crystal; space group; system; theory; result; measured
NbW3; Fm-3m; -; PET-MAD, quasi-harmonic to first order, on a structure that the potential relaxed and DFT didn't; thermal expansion coefficient along the c axis at room temperature from a machine-learned potential 5.5 ppm/°C; -
PdPtS2; Pmmm; temperature: 300; Boltzmann equation in PET-MAD, on a structure that the potential relaxed and DFT didn't; "relative weight of the Wigner coherence term in κ_lat at room temperature (BTE with an ML interatomic potential) 0.0 %; relative contribution of four-phonon processes to the scattering of heat-carrying modes at room temperature, from the Boltzmann transport equation with a machine-learned potential 8 %; mean free path above which phonons carry half of the heat at room temperature (Boltzmann transport, machine-learned potential) 132.8 nm"; -
pyrochlore Sn2Nb2O7; -; -; DFT (r2SCAN); average effective mass of the heavier carrier 4.59 m0; -
Ca4SO3; Pm-3m; -; DFT (PBE); "orientationally averaged effective hole mass (harmonic average) 0.752 m0; Voigt–Reuss–Hill shear modulus 59.65 GPa; Young's modulus (Voigt–Reuss–Hill average) 144.2 GPa; highest Γ-point phonon frequency of the simulation cell 431.8 cm^-1; isotropic Poisson ratio (VRH) 0.209; v_L (polycrystal) 7.384 km s⁻¹"; -
Li3Sb; Fm-3m; -0.5% [111] uniaxial strain; DFT (PBEsol); min. optical phonon freq. at Γ (imag. as negative) 179.7 cm^-1; -
Ca2VN3; Cmcm; -; DFT (r2SCAN); formation enthalpy -1.3 eV/atom; -
K2NiF4-type Rb2NiF4; -; -; r2SCAN+U fit to orders, Monte Carlo; Néel point from a spin-model fit to magnetic orders 70 K; Néel temperature 91 K
Cr; Im-3m; -; DFT (r2SCAN); "electronic density of states near the Fermi level (within about 0.2 eV) 0.595 states/eV per atom; average band velocity magnitude at E_F 5.791 10⁵ m/s"; -
Heusler Co2TiGa; -; -; a learned potential, quasi-harmonic to first order, on a structure that the potential relaxed and DFT didn't; "average linear thermal expansion coefficient at room temperature (machine-learning potential) 9.3 ppm/°C; average linear CTE (300–1000 K, MLIP) 10.0 ppm/°C; thermodynamic Grüneisen parameter at room temperature computed with a machine-learned interatomic potential 1.62; thermal pressure coefficient at room temperature from a machine-learning potential 4.98 MPa/K; linear thermal expansion coefficient along the a axis at room temperature from a machine-learning potential 9.3 ppm/°C; coefficient of thermal expansion in the b direction at room temperature calculated with a machine learning interatomic potential 9.3 ppm/°C"; -
K2NiSe2; Ibam; double counting: following, kelvin: 600; PBEsol+DMFT at 600 K; magnetic-ion share of the DMFT DOS at the gap edge where that share is smaller (0 if gapless or if a wide band sets the gap) 0.0 %; -
alpha-Zr; -; +2% biaxial strain parallel to (0001); DFT (r2SCAN); atomic volume 24 Å^3/atom; unstrained Zr (P63/mmc): volume 23.28 Å³/atom (diffraction)
Cr2TeO6; P42/mnm; -; r2SCAN+U; electron effective mass 1.20 m0; -